| Formula | Symmetry | Case | Theory | Remark | Result | observed |
|---|---|---|---|---|---|---|
| RbCuZrTe₃ | P2₁/m | - | HSE06 | - | calculated bandgap 0.5 eV | - |
| C10H16MgO14 | P2/m | - | r2SCAN+rVV10 | - | V/N 9 Å3/atom | volume = 9.13 Å³/atom (150 K, diffraction) |
| Sc₃Al₅O₁₂ | Ia3̄d | for T = 600 K | r2SCAN | - | phonon thermal conductivity (κph) 3.6 W/m·K; κL (isotopically pure) 3.7 W/m·K; lattice thermal conductivity at a grain size of 100 nm 3.3 W/m·K; phonon thermal diffusivity 0.97 mm²/s; constant-volume heat capacity 3.73 MJ/(m³ K); heat-capacity-weighted anharmonic linewidth (% of frequency) 5.8 | - |
| PtTeS/PtTeSe bilayer | - | - | r2SCAN+rVV10 with HSE06 band edges | - | conduction band discontinuity ΔEc (positive if higher in the top layer) -0.571 eV | - |
| (110)-oriented defect chalcopyrite mercury indium selenide surface | - | - | r2SCAN+rVV10 | may be polar | surface energy per unit area 0.6 J m⁻² | - |
| Mn₃Pt | Pm3̄n | 120-degree spin ordering | LDA | - | net spin moment 0.0 μB/atom | - |
| CoPt₄Ni₂Cu | P4mm | Pd replacing Ni (site 2 of 2), 5.56% Pd-doped | PBEsol | - | DOS within ~0.4 eV of EF 1.214 states/eV per atom; spin polarisation near the Fermi level -34.67 %; total spin magnetic moment of the cell 41.27 μ_B; maximum local spin moment 1.965 μ_B | - |
| (001)-oriented CoNi₅ surface | P2/m | 12.0 Å slab | r2SCAN | - | DOS within ~0.2 eV of EF 1.047 states/eV per atom; spin polarisation near the Fermi level -72.11 %; maximum local spin moment 1.920 μ_B | - |
| (101̄1)-oriented Ti₂Pd₂Sn surface | R3̄m | 11.1 Å slab | r2SCAN | - | net spin moment 0.5 μB/atom | - |
| Sc₃RhAl₃Ge₂ | P6̄2m | - | r2SCAN | - | stiffness coefficient c11 206 GPa; stiffness coefficient c12 56.0 GPa; stiffness coefficient c13 70.9 GPa; stiffness coefficient c33 212 GPa; stiffness coefficient c44 102 GPa | - |
| Ca₇CuPt₂O₁₂ | C2 | - | r2SCAN | - | effective density of states in the valence band at 300 K 2.2e+20 per cm³; energy separation to the next valence band of the same spin 0.04 eV; absolute energy difference between the majority- and minority-spin VBMs 0.03 eV | - |
| Cs₂NaLiTe₂ | Ibam | - | r2SCAN+rVV10 shifted to the HSE06 gap | - | RI (long-wavelength limit) 2.09; high-frequency dielectric constant ε∞ 4.37; n at 589 nm 2.22; birefringence in the long-wavelength limit 0.005; optical anisotropy Δn (589 nm) 0.012; reciprocal dispersive power 11 | - |
| SrPd₄In₆ | P6̄m2 | - | r2SCAN | - | E_f -0.6 eV/atom | - |
| C₈H₆N₃NaO₂ | C2/c | - | r2SCAN+rVV10 | - | rate of change of the band gap with pressure -96.0 meV/GPa; calculated volumetric deformation potential of the energy gap 1.63 eV; calculated slope of the minimum direct gap vs. ln(V/V0) 1.41 eV; K 16.9 GPa | - |
| MgCrTeO₆ | P3̄1c | - | r2SCAN | - | Vzz(Mg) 0.56 ×10²¹ V/m²; asymmetry parameter of the electric field gradient at Mg 0.00; magnitude of CQ(Mg) 2.70 MHz; highest nuclear quadrupole resonance frequency of magnesium 0.809 MHz; Vzz(Cr) 3.82 ×10²¹ V/m²; asymmetry parameter of the electric field gradient at Cr 0.00 | - |
| Ba3Fe2TeO9 | P63mc | - | r2SCAN+U and HSE06 | - | frequency of the strongest IR mode 597 cm^-1; highest infrared intensity among the vibrational modes 2289 km/mol; summed IR intensity ΣI_IR 12722 km/mol; wavenumber of the highest-lying longitudinal polar phonon 742 cm^-1 | - |
| Zn₂Ga₂Sn₂Bi₅Sb | C2 | - | r2SCAN | - | average distance from Sb to its 4 nearest neighbors 2.656 Å; average distance from Bi to its 4 nearest neighbors 2.819 Å | - |
| half-Heusler HfRhBi | - | - | r2SCAN | - | bulk modulus K 139 GPa | - |
| RbFeS₂ | Immm | - | r2SCAN+rVV10 | - | Fe–S nearest-neighbor distance 2.21 Å; Rb–S nearest-neighbor distance 3.30 Å | - |
| CdZnS₂ | Pna2₁ | Ni replacing Zn, in the growth regime where the defect forms most readily | r2SCAN with HSE06 band edges | - | formation energy ΔEf with the Fermi level at the center of the bandgap 0.45 eV | - |
| CaMgIn | P4/nmm | at 2 GPa | PBEsol | without LO-TO splitting | top zone-centre optical mode 254 cm^-1 | - |
| F4̄3m GaN(110)/F4̄3m SiC(110) stack | - | - | r2SCAN+rVV10 with HSE06 band edges | - | valence band discontinuity ΔEv (positive if higher in the film) -0.872 eV; conduction band discontinuity ΔEc (positive if higher in the film) -0.0918 eV | the interface of GaN with SiC: valence band offset = 0.48 eV (in size, (0001) face, type II, capacitance-voltage); the interface of SiC with GaN: conduction band offset = 0.62 eV (in size, on 6H-SiC, type-II) |
| Sc₃HfGa₄ | Pmma | - | r2SCAN | - | Ga 4p orbital occupancy per atom 2.3; occupied Ga 4p band center relative to the Fermi level -2.94 eV | - |
| Mg₂SnN | R3̄m | - | r2SCAN | - | unscreened plasma energy of the conduction electrons 6.03 eV; minimum unscreened ħω_p over polarizations 2.34 eV; lowest plasmon frequency 13.46 eV; −ε′/ε″ (633 nm) 1.1; fraction of incident sunlight absorbed by an opaque specimen 37 % | - |